Calculated properties

According to r2SCAN, SnIrRhMg (F$\bar{4}$3m) has a bulk modulus of 181 GPa.
According to r2SCAN, Ti2IrN (R-3m) has a bulk modulus of 254 GPa.
At the r2SCAN level, Fe$_{2}$Ag$_{2}$Sr$_{3}$O$_{5}$Se$_{2}$ (I4/mmm) shows a bulk modulus of 92 GPa.
According to r2SCAN, Hf$_{4}$CN$_{2}$ (C2/m) has a bulk modulus of 220 GPa.
At the MACE-MPA-0 (machine-learned potential) level, CdZn$_{3}$Sb$_{4}$P$_{4}$ (P1) shows a bulk modulus of 32 GPa.
According to r2SCAN+rVV10, alpha-divanadium pentoxide has a bulk modulus of 79 GPa. Measurements on V2O5 (Pmmn) find a bulk modulus of 50 GPa.
At the r2SCAN level, K$_{2}$Ge$_{2}$TaNbO$_{10}$ (Pna2$_{1}$) shows a bulk modulus of 67 GPa.
At the PET-OMat, Reuss's bound at 300 K, on a structure that the potential relaxed and DFT didn't level, spherocobaltite (cobaltous carbonate) shows a bulk modulus of 106 GPa. In experiments on CoCO3 (R-3c), the bulk modulus is 125 GPa (calcite structure, powder, 300 K, high-pressure energy-dispersive XRD).
At the r2SCAN level, Al$_{3}$AgPd$_{4}$La$_{2}$ (P$\bar{4}$m2) shows a bulk modulus of 101 GPa.
According to PBEsol, Ag$_{2}$Te (disilver telluride) (P2$_{1}$2$_{1}$2$_{1}$) has a bulk modulus of 68 GPa. As measured, Ag2Te (monoclinic beta-Ag2Te, P21/c) has a bulk modulus of 66.48 GPa (powder, 300 K, high-pressure XRD).
According to r2SCAN, RbK4CuAs2 (R-3m, rhombohedral) (same cell size and shape as RbK4CuSb2) has a bulk modulus of 7 GPa.
At the r2SCAN level, Mg$_{3}$PtO$_{8}$B$_{2}$ (C2/m) shows a bulk modulus of 154 GPa.
At the r2SCAN level, PdNi$_{5}$B$_{2}$ (Immm) shows a bulk modulus of 218 GPa.
At the r2SCAN level, ordered Hf$_{0.5}$Zr$_{0.5}$Rh$_{3}$ (P4/mmm) shows a bulk modulus of 235 GPa.
At the rev-vdW-DF2 level, H4GeNCl3 (R3) (on the lattice of H4SnNCl3) shows a bulk modulus of 6 GPa.
At the PBEsol level, Cu$_{4}$Ti$_{3}$Si$_{2}$ (P$\bar{6}$2m) shows a bulk modulus of 163 GPa.
At the PBEsol level, CsAgCdTe2 (I-4m2) shows a bulk modulus of 24 GPa.
According to r2SCAN, Al$_{7}$Au$_{4}$La$_{3}$ (C2/m) has a bulk modulus of 92 GPa.
At the r2SCAN level, Ti$_{10}$C$_{9}$ (C2/c) shows a bulk modulus of 235 GPa.
According to r2SCAN, Ni$_{4}$LaSrSi$_{2}$ (P$\bar{6}$m2) has a bulk modulus of 96 GPa.
At the r2SCAN level, SnCuEr$_{3}$S$_{7}$ (P6$_{3}$) shows a bulk modulus of 67 GPa.
According to r2SCAN, In$_{2}$Sc$_{6}$O (Fm$\bar{3}$m) has a bulk modulus of 82 GPa.
At the r2SCAN level, Au$_{3}$Ca$_{2}$Si (Pmm2) shows a bulk modulus of 69 GPa.
At the r2SCAN+U level, FeBi$_{25}$O$_{39}$ (P1) shows a bulk modulus of 49 GPa.